Simulation summary

hexagonal vanadium silicide VSi2 (space group No. 180), cell parameters taken from HfSi2 | HISS | calculated VBM–CBM gap: 0.0 eV
monoclinic manganese vanadium selenide Mn2VSe6 (space group No. 12) | HSE06 | calculated VBM–CBM gap: 0.0 eV
trigonal TlCdAsCl6 (space group No. 149) | DD-PBE0 | calculated VBM–CBM gap: 4.6 eV
monoclinic Mg3Zn3S2Se4 (space group No. 8), uniaxial [010] strain of +2% | HSE06 | calculated VBM–CBM gap: 3.0 eV
orthorhombic TiOCl (space group No. 59) | HSEsol | calculated VBM–CBM gap: 2.1 eV [experiment: band gap = 2.0 eV (orthorhombic FeOCl type, optical spectroscopy)]
tetragonal Al3AsSb2 (space group No. 119), (100)-oriented surface, 8.5 Å thick film | r2SCAN+rVV10 | calculated VBM–CBM gap: 1.0 eV
chalcopyrite CdSnAs2 (space group No. 122), r2SCAN+rVV10 optimized structure | HSE06 | calculated VBM–CBM gap: 0.3 eV [experiment: band gap = 0.26 eV (chalcopyrite, 0 K)]
trigonal BaSr2RuSb2O6 (space group No. 156), +2% isotropic strain within the (0001) plane | OFR2 | calculated VBM–CBM gap: 0.0 eV
cubic niobium cobalt silicide NbCo2Si (space group No. 225) | SCAN | calculated VBM–CBM gap: 0.0 eV
tetragonal Ni4InSn6 intermetallic (space group No. 121) | r²SCAN | calculated VBM–CBM gap: 0.0 eV
tetragonal Cd4AsTe2I (space group No. 121) | HSE06 | calculated VBM–CBM gap: 1.5 eV
triclinic In2SeSH2 (space group No. 1), superlattice, 1/1 stacking | HSE06+D3 | calculated VBM–CBM gap: 2.4 eV